{"compound": "K2TiRuC6", "space_group": "Fm-3m, no. 225", "method": "PBEsol+DMFT", "γ_el [mJ/(mol K²)]": 11.93}
{"compound": "Sm2Au9Al14", "space_group": "I4/mmm, no. 139", "system": "temperature: melting, phases: both", "method": "ab initio molecular dynamics (r2SCAN, at a learned potential's melting point)", "enthalpy of fusion from ab initio molecular dynamics [kJ/mol]": 658, "(V_liquid − V_solid)/V_solid at T_m [%]": 2.4, "ρ_liq at the calculated T_m (AIMD) [g cm⁻³]": 8.03, "N(E_F) of the liquid at the calculated T_m (AIMD) [per eV and atom]": 0.38, "solid-phase volume V_s at the calculated T_m (AIMD) [Å³ per atom]": 19.80}
{"compound": "Mg3Hf2In3", "space_group": "Pmmm, no. 47", "method": "r²SCAN", "E above hull [meV atom⁻¹]": 5, "cohesive energy per atom [eV/atom]": 3.32, "DOS at the Fermi level [per eV per atom]": 0.35, "band value of the electronic specific heat coefficient [mJ/(mol K²)]": 6.64, "ρ_calc [g cm⁻³]": 7.64, "energy of formation including the spin-orbit interaction [eV/atom]": -0.189}
{"compound": "HfRu2Ge", "space_group": "P4/mmm, no. 123", "method": "r²SCAN", "remark": "doubtful: the result may have an error that comes from the set-up or the analysis", "heat capacity at 300 K under constant pressure [J/(mol K)]": 95.52, "entropy S at T = 298.15 K [J/(mol K)]": 128.16}
{"compound": "Ba2SrIn3", "space_group": "Cmmm, no. 65", "method": "r²SCAN", "E above hull [meV atom⁻¹]": 44, "cohesive energy per atom [eV/atom]": 2.71, "DOS at the Fermi level [per eV per atom]": 0.56, "band value of the electronic specific heat coefficient [mJ/(mol K²)]": 7.98, "ρ_calc [g cm⁻³]": 5.29}
{"compound": "CaPd2Ge2", "space_group": "I4/mmm, no. 139", "method": "PBEsol+DMFT", "γ_el [mJ/(mol K²)]": 5.905, "experiment": "Sommerfeld coefficient = 8.8 mJ/(mol K²) (from 0.45 to 4.0 K, from the heat capacity, on a single crystal)"}
{"compound": "Sn-In-Al-O glass (cation ratio Sn:In:Al = 49:31:20)", "method": "r2SCAN+rVV10", "remark": "a learned potential made the glass", "phonon entropy S_ph (T = 300 K) [k_B per atom]": 2.31, "ZPVE [meV atom⁻¹]": 70.4}
{"compound": "CuMn2(PO4)3", "space_group": "P-1, no. 2", "method": "r2SCAN+U", "isochoric molar heat capacity at 50 K [J/(mol K)]": 41, "isochoric molar heat capacity at 100 K [J/(mol K)]": 113, "isochoric molar heat capacity at 200 K [J/(mol K)]": 225, "isochoric molar heat capacity at 298 K [J/(mol K)]": 293, "isochoric molar heat capacity at 600 K [J/(mol K)]": 389, "isochoric molar heat capacity at 1000 K [J/(mol K)]": 425}
{"compound": "LaMg3Zn3", "space_group": "P6_3/m, no. 176", "method": "r²SCAN", "E above hull [meV atom⁻¹]": 94, "cohesive energy per atom [eV/atom]": 2.08, "DOS at the Fermi level [per eV per atom]": 0.56, "band value of the electronic specific heat coefficient [mJ/(mol K²)]": 9.24, "ρ_calc [g cm⁻³]": 4.49}
{"compound": "chalcopyrite cadmium silicon phosphide (CdSiP2)", "method": "r²SCAN", "V(300 K) [Å³ per atom]": 21.40, "density ρ at T = 300 K [g cm⁻³]": 3.93, "bulk modulus K_0 in the static approximation [GPa]": 83, "bulk modulus (0 K) [GPa]": 82, "bulk modulus (300 K) [GPa]": 81, "heat capacity C_p at 300 K [J/(mol K)]": 85.6, "experiment": "density = 3.97 g/cm³ (298 K, pycnometry), bulk modulus = 97 GPa (chalcopyrite)"}
{"compound": "Ca6Ag3Sn5", "space_group": "Cm, no. 8", "method": "r²SCAN", "E above hull [meV atom⁻¹]": 17, "cohesive energy per atom [eV/atom]": 3.29, "DOS at the Fermi level [per eV per atom]": 0.39, "band value of the electronic specific heat coefficient [mJ/(mol K²)]": 12.9, "ρ_calc [g cm⁻³]": 4.98, "energy of formation including the spin-orbit interaction [eV/atom]": -0.620}
{"compound": "YSiBO5", "space_group": "P3_1, no. 144", "method": "r²SCAN", "isochoric molar heat capacity at 50 K [J/(mol K)]": 13.6, "isochoric molar heat capacity at 100 K [J/(mol K)]": 43.2, "isochoric molar heat capacity at 200 K [J/(mol K)]": 88.8, "isochoric molar heat capacity at 298 K [J/(mol K)]": 120.8, "isochoric molar heat capacity at 600 K [J/(mol K)]": 168.8, "isochoric molar heat capacity at 1000 K [J/(mol K)]": 187.2}